DFT results

| Formula | Space group | Case | Method | Remark | Result | experiment |
|---|---|---|---|---|---|---|
| Sc3Co7Zn2 | R-3m | - | r²SCAN | - | magnetization 0.63 T; spin polarization of the density of states at the Fermi level -41 % | - |
| Sm3SbO3 | C2/m, monoclinic | for T = 600 K | r²SCAN | - | lattice thermal conductivity along the a axis within a single 100 nm grain 1.0 W m-1 K-1; grain-interior phonon thermal conductivity parallel to b at 100 nm grain size 1.7 W m-1 K-1; lattice thermal conductivity along the c axis within a single 100 nm grain 0.95 W m-1 K-1 | - |
| ordered Ga1.75Al0.25O3 | P-1, triclinic | N dopant on an O site, 2i site at (0.29, 0.06, 0.28), under the growth conditions most favorable for the defect | r²SCAN with HSE06 band edges | - | defect formation energy E^f for a mid-gap Fermi level 2.60 eV | - |
| cubic PbTiO3 | Pm-3m | - | r²SCAN | - | bulk modulus B_0 193 GPa | PbTiO3 (tetragonal perovskite, P4mm): bulk modulus = 82.4 GPa (Birch-Murnaghan fit, K0' assumed 4.0, X-ray diffraction compression) |
| GeTe | R-3m, rhombohedral | - | r²SCAN+rVV10 | - | interband absorption onset energy 0.40 eV; opaque-surface solar absorptance α_sol 50 %; T_vis of a 10 nm film 17 %; spectral width of the hyperbolic regime 0.00 eV; mean interband ε″ (800–2500 nm) 11 | - |
| Eu2Zn3In | Cm, monoclinic | - | GGA-PBEsol | - | mean interatomic distance between indium and its 10 nearest neighbouring atoms 3.075 Å; mean interatomic distance between zinc and its 10 nearest neighbouring atoms 3.045 Å | - |
| KNa8Ag4 | I4/mmm, tetragonal | - | r²SCAN | - | theoretical energy band gap 0.00 eV | - |
| MnFe3Ni12 | P4/mmm | - | r²SCAN | - | elastic stiffness constant C13 162.9 GPa; elastic stiffness constant C33 300.6 GPa; elastic stiffness constant C44 151.9 GPa; largest on-site spin moment 3.660 Bohr magnetons; ν (Hill average) 0.275; polycrystalline longitudinal sound velocity 6.327 km/s | - |
| ZrNbNi2Ge4 | P4mm | - | r²SCAN | - | bulk modulus B_0 147 GPa | - |
| NiIr | R-3m | - | r²SCAN | - | L* value 87; CIELAB a* (+ red, − green) 2; b* coordinate in CIELAB colour space -1; CIELAB chroma C* 3 | - |
| BeHg3STe3 | Pmm2, orthorhombic | - | PET-OMAD-S (machine-learned potential) | - | formation energy per atom -0.18 eV per atom | - |
| Na2AgHgF8 | P-1, triclinic | - | r²SCAN | - | magnetic moment 0.08 μB/atom | - |
| zinc-blende CdSe | F-43m, cubic | (111) plane strained biaxially by -1.5% | GGA-PBEsol | - | V/N 27.7 Å3/atom | unstrained CdSe (P63mc): volume = 28.05 Å³/atom (diffraction) |
| MgMnSb2S4Br2 | C2/m, monoclinic | - | r²SCAN+rVV10 | - | VBM-referenced center of mass of the occupied S 3p partial DOS -3.14 eV; Br 4p orbital occupancy per atom 5.7; VBM-referenced center of mass of the occupied Br 4p partial DOS -2.55 eV | - |
| ordered In0.2Al0.8Sb | I-4m2, tetragonal | (001) plane strained biaxially by -1.6% | r²SCAN | without LO-TO splitting | highest-frequency Γ mode without LO–TO splitting 344 cm-1 | - |
| Ag3AuSeS | I2_13, cubic | - | r²SCAN | - | Ag 4d orbital occupancy per atom 9.9; VBM-referenced center of mass of the occupied Ag 4d partial DOS -3.78 eV; Au 5d orbital occupancy per atom 9.6; VBM-referenced center of mass of the occupied Au 5d partial DOS -3.97 eV; Se 4p orbital occupancy per atom 4.8; VBM-referenced center of mass of the occupied Se 4p partial DOS -3.15 eV | - |
| CrHfN | P4/nmm, tetragonal | - | r²SCAN | - | interband contribution to ε_2 at 3 eV 13; interband contribution to ε_2 at 5 eV 7.8 | - |
| Ba2NiSi3 | P-62m, hexagonal | - | r²SCAN | - | V/N 24.4 Å3/atom | - |
| VPd9Zn2 | P4/mmm, tetragonal | - | r²SCAN | - | V 3d orbital occupancy per atom 3.7; normalized first moment of the occupied V 3d projected density of states about E_F -2.16 eV; Pd 4d orbital occupancy per atom 9.4; normalized first moment of the occupied Pd 4d projected density of states about E_F -2.78 eV; Zn 3d orbital occupancy per atom 10; normalized first moment of the occupied Zn 3d projected density of states about E_F -6.93 eV | - |
| Ti4GeB4N | P-6m2, hexagonal | (10-17)-oriented surface | r²SCAN | - | surface energy 2.44 J/m2 | - |
| ordered GeS0.25Se0.25Te0.5 | R3m, rhombohedral | under 1.5 GPa | HISS | - | theoretical energy band gap 0.55 eV | - |
| LiTc2Br8 | P1, triclinic | - | r²SCAN+rVV10 | - | Tc 4d orbital occupancy per atom 5.5; VBM-referenced center of mass of the occupied Tc 4d partial DOS -3.19 eV; Br 4p orbital occupancy per atom 5.3; VBM-referenced center of mass of the occupied Br 4p partial DOS -3.23 eV | - |
| LaAgAuGa2 | P4/nmm, tetragonal | - | optPBE-vdW | - | V/N 21.8 Å3/atom | - |
| SrCu5Ga7 | Imm2, orthorhombic | - | r²SCAN | - | ρ × λ (worst axis) 16.8 ×10⁻¹⁶ Ω m² | - |